r²SCAN+rVV10 gives Ga₃ZrCl₇ in Cm, No. 8 an electron effective mass of 3.90 m0.
DFT-HSE06 gives Ca₂In₄S₇O in R3m, No. 160 an electron effective mass of 0.28 m0.
DFT-r2SCAN gives MgSi₁₆O₃₂ in P2/m, No. 10 an electron effective mass of 1.40 m0.
r²SCAN+D3(BJ) predicts that BeZn₃At₈ in C2, No. 5 has an electron effective mass of 0.46 m0.
In experiments on ZnTe (F-43m), the electron mass is 0.13 m_e. LDA (VWN) predicts that ZnTe (zinc telluride) in P3̄m1, No. 164 has an electron effective mass of 0.12 m0.
DFT (LDA) predicts that C₆Cl₂N₂S₄ in P2₁/c, No. 14 (+1.2% biaxial strain in the (001) plane) (remark: doubtful) has an electron effective mass of 1.85 m0.
DFT-r2SCAN gives K4ZnU3N8 in R-3m an electron effective mass of 2.50 m0.
DFT (LDA) gives YInF₆ in R3̄, No. 148 (remark: doubtful: it relaxed to a cell whose proportions differ from the given one's by over 8%) an electron effective mass of 0.61 m0.
DFT-PBEsol gives hemusite (Cu₆SnMoS₈) (at 8 GPa) an electron effective mass of 0.19 m0.
r²SCAN+rVV10 predicts that CdInAlTeSe₃ in P1, No. 1 has an electron effective mass of 0.19 m0.
r²SCAN+rVV10 gives Sb2TeSe2 in Pnma an electron effective mass of 0.21 m0.
DFT-PBEsol predicts that perovskite rubidium calcium hydride (+1.6% biaxial strain in the (001) plane) (remark: doubtful) has an electron effective mass of 0.49 m0.
SCAN gives TaSe₂H in R3m, No. 160 an electron effective mass of 0.56 m0.
r²SCAN+U gives Sr₂Mn(CO₃)F₅ in P2₁/c, No. 14 an electron effective mass of 20.00 m0.
DFT-r2SCAN gives CsAtF₂ in R3̄m, No. 166 an electron effective mass of 0.91 m0.
DFT-r2SCAN predicts that NaLiPbO₃ in C2/m, No. 12 has an electron effective mass of 0.37 m0.
HLE17 gives MgBePH in P3m1, No. 156 an electron effective mass of 0.35 m0.
DFT-r2SCAN predicts that Hf2ZrSnS8 in C2/m (remark: doubtful: the gap is so narrow that the bands may be inverted) has an electron effective mass of 0.24 m0.
DFT-PBEsol predicts that Ba₂SrCaTe₄ in P2/m, No. 10 has an electron effective mass of 0.35 m0.
DFT-r2SCAN predicts that CsZrF₅ in P4/mmm, No. 123 has an electron effective mass of 3.20 m0.
rSCAN gives Sr₄Hf₃O₁₀ in I4/mmm, No. 139 an electron effective mass of 0.51 m0.
r²SCAN+U predicts that AgMo3O4(PO4)3 in P-1 has an electron effective mass of 7.30 m0.
r²SCAN+U gives BaMn(CO₃)₂ (barium manganese carbonate) in R3̄, No. 148 an electron effective mass of 1.10 m0.
r²SCAN+rVV10 predicts that K₂Pt(OH)₆ in P3̄, No. 147 has an electron effective mass of 2.30 m0.
r²SCAN+rVV10 gives C11H15NO5 in P-1 an electron effective mass of 13.00 m0.
DFT-r2SCAN predicts that clinopyroxene calcium magnesium disilicate has an electron effective mass of 0.46 m0.
r²SCAN+rVV10 gives CsVSeS2 in P-1 an electron effective mass of 5.10 m0.
r²SCAN+rVV10 predicts that C₁₇H₂₀AlNS in P1̄, No. 2 has an electron effective mass of 8.30 m0.
rVV10 predicts that Sc₂BiSbSe₆ in Cm, No. 8 has an electron effective mass of 0.42 m0.
DFT-r2SCAN gives MgV2O6 in P21 an electron effective mass of 1.90 m0.
PBEsol+D3(BJ) gives H4SnNI3 in R3 an electron effective mass of 0.23 m0.
r²SCAN+rVV10 predicts that Ca5Se4S in Immm has an electron effective mass of 0.41 m0.